1. La4Ni2Pd intermetallic [Cc, monoclinic]: r²SCAN mean atomic volume 26 A^3/atom
2. V6AuGa intermetallic [C2/m, monoclinic]: r²SCAN mean atomic volume 14 A^3/atom
3. indium gallium aluminum arsenide In3GaAl2As6 [P3m1, trigonal]: MACE-MPA-0 (machine-learned potential) mean atomic volume 26 A^3/atom
4. mu-phase Ta6Ni7: r²SCAN mean atomic volume 14 A^3/atom
5. RbBi2 intermetallic [Fd-3m, cubic]: r2SCAN+rVV10 mean atomic volume 36 A^3/atom
6. HfFe31Pd32 [I4/mmm]: r²SCAN mean atomic volume 14 A^3/atom
7. rhodium phosphide Rh3P2 [P-4m2, tetragonal]: r²SCAN mean atomic volume 14 A^3/atom
8. AcPdIn intermetallic [P-62m, hexagonal]: GGA-PBEsol mean atomic volume 25 A^3/atom
9. strontium calcium antimonide SrCaSb4 [P-1, triclinic]: HISS (remark: doubtful: it relaxed to a cell whose proportions differ from the given one's by over 8%) mean atomic volume 31 A^3/atom
10. SrMgFe2Ti2(PO4)6 [R3, rhombohedral]: r2SCAN+U mean atomic volume 13 A^3/atom
11. chromium indium silicide Cr6InSi [Pm-3, cubic], -1% biaxial strain in the (001) plane: GGA-PBEsol mean atomic volume 12 A^3/atom
12. Na2Pd2NpS4 [C2/m]: r²SCAN mean atomic volume 20 A^3/atom
13. HfSeH2 [Pmn21, orthorhombic], +1% uniaxial strain along [100]: PET-OMAD-S (machine-learned potential) mean atomic volume 12 A^3/atom
14. NiAgAl2 intermetallic [Fm-3m, cubic]: GGA-PBEsol mean atomic volume 14 A^3/atom
15. NbAu2 [P6/mmm]: revPBE+D3 mean atomic volume 17 A^3/atom; vs measured: volume = 16.89 Å³/atom (diffraction)
16. Zr2PdCu3Al2 intermetallic [P3m1, trigonal]: EAM (force field) mean atomic volume 16 A^3/atom